{"compound": "F-43m GaP(100) on P4/nmm TmOI(001)", "method": "r²SCAN+rVV10", "work of interfacial separation [J/m^2]": 0.333, "closest atomic contact across the interface [angstrom]": 3.50, "interface dipole potential [eV]": 0.613}
{"compound": "triclinic NaNd(SO4)2", "space_group": "P-1, no. 2", "method": "DFT (r2SCAN)", "shear modulus G [GPa]": 31, "Young's modulus E [GPa]": 81}
{"compound": "hexagonal Ta6O13(TeO3)2", "space_group": "P6_3/m, no. 176", "system": "point defect Tm_{Te}, at the defect's most favorable μ limit", "method": "r²SCAN+rVV10 with HSE06 band edges", "defect formation energy ΔH_D,q (q = +3, E_F = E_V) [eV]": -3.52, "defect formation energy ΔH_D,q (q = +2, E_F = E_V) [eV]": -1.73, "defect formation energy ΔH_D,q (q = +1, E_F = E_V) [eV]": -1.08, "defect formation energy ΔH_D,q (q = 0, E_F = E_V) [eV]": 1.84, "defect formation energy ΔH_D,q (q = -1, E_F = E_V) [eV]": 3.04}
{"compound": "Zn2TeO5", "space_group": "C2/c", "system": "at 300 K", "method": "DFT (r2SCAN)", "ω at 50% κ_ph accumulation [cm-1]": 64, "ω at 90% κ_ph accumulation [cm-1]": 270}
{"compound": "o-silicon diphosphide", "space_group": "Pnma, no. 62", "method": "r²SCAN+rVV10", "nearest-neighbour bond length d(Si–P) [angstrom]": 2.24, "distance between nearest phosphorus atoms [angstrom]": 2.26}
{"compound": "AgGe2Te3", "space_group": "Immm", "system": "(103) surface", "method": "BEEF-vdW, on RPBE's structures", "adsorption energy ΔE_O calculated with the BEEF-vdW functional [eV]": 1.08}
{"compound": "monoclinic Sn6AsTe3Se2", "space_group": "C2/m, no. 12", "method": "r²SCAN+rVV10", "bare Drude plasma energy [eV]": 3.83, "lowest principal unscreened plasma frequency [eV]": 3.62, "lowest plasmon energy [eV]": 15.23, "−ε_1/ε_2 at 633 nm": 0.31, "solar energy absorption of an opaque layer [%]": 35, "daylight transmission at 10 nm thickness [%]": 10}
{"compound": "orthorhombic elemental sulfur", "method": "r²SCAN+rVV10", "energy above the convex hull [meV/atom]": 0.0, "E_coh per atom [eV per atom]": 3.08, "density ρ [g cm⁻³]": 2.12, "expt.": "cohesive energy 279 kJ/mol (atomisation enthalpy), density 2.1 g/cm³ (293 K)"}
{"compound": "LaCuP", "space_group": "P-6m2", "method": "DFT (r2SCAN)", "dip position in the reflection spectrum [nm]": 420, "dip reflectance [%]": 36}
{"compound": "Ag2MoO4", "space_group": "Cm", "method": "DFT (r2SCAN)", "calculated electronic band gap [eV]": 1.97, "expt.": "Ag2MoO4 (Fd-3m): optical gap 3.38 eV (the highest of five samples, the lowest being 3.30 eV, at an unstated temperature, by diffuse reflectance, on a powder)"}
{"compound": "Am2Ti2O7", "space_group": "Cmc21", "method": "DFT (r2SCAN)", "energy above the convex hull [meV/atom]": 0.0, "E_coh per atom [eV per atom]": 6.44, "density ρ [g cm⁻³]": 8.58, "formation energy with SOC [eV per atom]": -3.384}
{"compound": "monoclinic bismuth disulfide", "space_group": "C2/m, no. 12", "system": "point defect V_{S}, on the 4i (0.42, 0, 0.47) site", "method": "r²SCAN+rVV10 with HSE06 band edges", "transition level ε(0/−2) measured from the VBM [eV]": 1.21, "transition level ε(0/−2) measured down from the CBM [eV]": 0.49}